Plutonium has an ionization energy of 6.03 eV. The measured ionization energy of americium is 5.97 eV. For Cm, the ionization energy is 5.99 eV. The ionization energy of the Bk atom is 6.20 eV. The element Cf has an ionization energy of 6.28 eV. The ionization energy of Es is 6.37 eV. The measured ionization energy of No is 6.63 eV. In the gas phase, Lr has an ionization energy of 4.96 eV as a free atom.